DFT results

vacancy-ordered double perovskite Cs2PtBr6 (Fm-3m, No. 225) / r2SCAN / least direct gap in r2SCAN, from whose bands the model starts 1.51 eV; vs measured: optical gap = 1.88 eV (powder)